wurtzite ZnSe (P6_3mc, hexagonal) | GGA-PBE | cell volume per atom: 24 Å³/atom; vs experiment: volume = 22.39 Å³/atom (diffraction)
trigonal Ba2TiVS6 (P-3m1, trigonal) | r²SCAN | cell volume per atom: 23 Å³/atom
orthorhombic In2PAs (Pmm2, orthorhombic) | LDA | cell volume per atom: 26 Å³/atom
orthorhombic CaCdO2 (Pmmn, orthorhombic) | HSE | cell volume per atom: 13 Å³/atom
4H-SiC (P6_3mc, hexagonal), initial symmetry P63mc, configuration 1 | GGA-PBE | cell volume per atom: 10 Å³/atom; vs experiment: SiC (R3m): volume = 10.36 Å³/atom (diffraction)
tetragonal Fe2Co6H (I4/mmm, tetragonal) | r²SCAN | cell volume per atom: 10 Å³/atom
orthorhombic BaLuInO4 (Pnma, orthorhombic) | r²SCAN | cell volume per atom: 15 Å³/atom
guyanaite (CrO(OH)) (Pmn2_1, orthorhombic) | GGA-PBEsol | cell volume per atom: 8 Å³/atom; vs experiment: volume = 7.70 Å³/atom (diffraction)
orthorhombic Li2CrCl2F2 (Fdd2, orthorhombic) | r²SCAN+U | cell volume per atom: 16 Å³/atom
Zr5Ga3B (P63/mcm) | r²SCAN | cell volume per atom: 18 Å³/atom
cubic MgRhBi (F-43m, cubic) | r²SCAN | cell volume per atom: 21 Å³/atom
rhombohedral K2PdBr6 (R-3, rhombohedral) | r²SCAN+rVV10 | cell volume per atom: 29 Å³/atom